1. orthorhombic CsGaCl$_{4}$ (Pnma, #62): HSE high-frequency dielectric constant 2.54, optical index n 1.60, birefringence 0.008, sub-gap reflectivity R 0.053, electronic polarizability α$_{e}$ 15.3 Å³ per formula unit
2. trigonal W$_{2}$TeSe$_{3}$ (P3m1, #156): r2SCAN and r2SCAN+rVV10 high-frequency dielectric constant 12.6, ε$_{ionic}$ 0.33, optical index n 3.55, birefringence 1.330, sub-gap reflectivity R 0.314, electronic polarizability α$_{e}$ 24.8 Å³ per formula unit
3. rhombohedral Cu$_{3}$TaTe$_{3}$S (R3m, #160): HSE high-frequency dielectric constant 7.37, optical index n 2.71, birefringence 0.143, sub-gap reflectivity R 0.213, electronic polarizability α$_{e}$ 31.6 Å³ per formula unit
4. monoclinic Ca$_{2}$TiTaO$_{6}$ (P2$_{1}$/m, #11): HSE high-frequency dielectric constant 4.44, optical index n 2.11, birefringence 0.060, sub-gap reflectivity R 0.127, electronic polarizability α$_{e}$ 15.2 Å³ per formula unit
5. orthorhombic Ba$_{2}$NbO$_{3}$N (Cmcm, #63): r²SCAN (remark: has imaginary modes) high-frequency dielectric constant 5.92, optical index n 2.43, birefringence 0.572, sub-gap reflectivity R 0.174, electronic polarizability α$_{e}$ 17.0 Å³ per formula unit, highest polar longitudinal optical phonon frequency 918 cm⁻¹
6. hexagonal antiperovskite Ba$_{3}$SbN: r2SCAN and r2SCAN+rVV10 high-frequency dielectric constant 9.00, ε$_{ionic}$ 23.5, optical index n 3.00, birefringence 0.078, sub-gap reflectivity R 0.250, electronic polarizability α$_{e}$ 28.2 Å³ per formula unit
7. trigonal BaIrSbO$_{6}$ (P312, #149): HSE high-frequency dielectric constant 4.16, optical index n 2.04, birefringence 0.353, sub-gap reflectivity R 0.117, electronic polarizability α$_{e}$ 17.2 Å³ per formula unit
8. Mg2In2Te5 (P-3m1): r2SCAN and r2SCAN+rVV10 high-frequency dielectric constant 8.05, ε$_{ionic}$ 7.09, optical index n 2.84, birefringence 0.169, sub-gap reflectivity R 0.229, electronic polarizability α$_{e}$ 48.6 Å³ per formula unit
9. RuP3O9 (P-1): r2SCAN and HSE06 high-frequency dielectric constant 2.66, ε$_{ionic}$ 2.15, optical index n 1.63, birefringence 0.110, sub-gap reflectivity R 0.057, electronic polarizability α$_{e}$ 15.5 Å³ per formula unit
10. tetragonal RbLiSe (P4/nmm, #129): r2SCAN and r2SCAN+rVV10 high-frequency dielectric constant 3.78, ε$_{ionic}$ 3.86, optical index n 1.94, birefringence 0.046, sub-gap reflectivity R 0.103, electronic polarizability α$_{e}$ 8.95 Å³ per formula unit
11. CaZr(AsO4)2 (I-4m2): HSE high-frequency dielectric constant 3.45, optical index n 1.86, birefringence 0.150, sub-gap reflectivity R 0.090, electronic polarizability α$_{e}$ 15.9 Å³ per formula unit
12. WMoTeSe3 (P-6m2): HSE high-frequency dielectric constant 12.8, optical index n 3.58, birefringence 1.412, sub-gap reflectivity R 0.318, electronic polarizability α$_{e}$ 24.9 Å³ per formula unit
13. NiTa2O6 (P42/mnm): HSE06, on the structure from r2SCAN+U high-frequency dielectric constant 4.81
14. LaCuOTe (P4/nmm): r²SCAN high-frequency dielectric constant 8.00, ε$_{ionic}$ 11.3, optical index n 2.83, birefringence 0.209, sub-gap reflectivity R 0.228, electronic polarizability α$_{e}$ 13.7 Å³ per formula unit
15. orthorhombic Rb$_{2}$CoSe$_{2}$ (Ibam, #72): r2SCAN+rVV10 and HSE06 high-frequency dielectric constant 4.03, ε$_{ionic}$ 2.79, optical index n 2.01, birefringence 0.245, sub-gap reflectivity R 0.112, electronic polarizability α$_{e}$ 18.6 Å³ per formula unit
16. tetragonal Bi$_{2}$PdO$_{4}$ (P4/ncc, #130): HSE high-frequency dielectric constant 5.68, optical index n 2.38, birefringence 0.020, sub-gap reflectivity R 0.167, electronic polarizability α$_{e}$ 16.2 Å³ per formula unit
17. rhombohedral TeSe$_{2}$O$_{6}$ (R3, #146): r2SCAN and r2SCAN+rVV10 (remark: has imaginary modes) high-frequency dielectric constant 4.92, optical index n 2.22, birefringence 0.361, sub-gap reflectivity R 0.143, electronic polarizability α$_{e}$ 18.7 Å³ per formula unit, highest polar longitudinal optical phonon frequency 803 cm⁻¹
18. monoclinic FeTaO$_{4}$ (P2/c, #13): r2SCAN+U and HSE06 high-frequency dielectric constant 5.21, ε$_{ionic}$ 20.6, optical index n 2.28, birefringence 0.109, sub-gap reflectivity R 0.153, electronic polarizability α$_{e}$ 9.15 Å³ per formula unit
19. monoclinic AgBSe$_{2}$ (C2/c, #15): HSE high-frequency dielectric constant 7.19, optical index n 2.68, birefringence 0.326, sub-gap reflectivity R 0.209, electronic polarizability α$_{e}$ 12.7 Å³ per formula unit
20. tetragonal GeS (P4/nmm, #129): r2SCAN and r2SCAN+rVV10 (remark: has imaginary modes) high-frequency dielectric constant 22.5, optical index n 4.74, birefringence 1.850, sub-gap reflectivity R 0.425, electronic polarizability α$_{e}$ 8.66 Å³ per formula unit, highest polar longitudinal optical phonon frequency 309 cm⁻¹ [experiment: GeS (Pnma): electronic permittivity = 14.8 (along c), refractive index = 3.48 (at 589 nm)]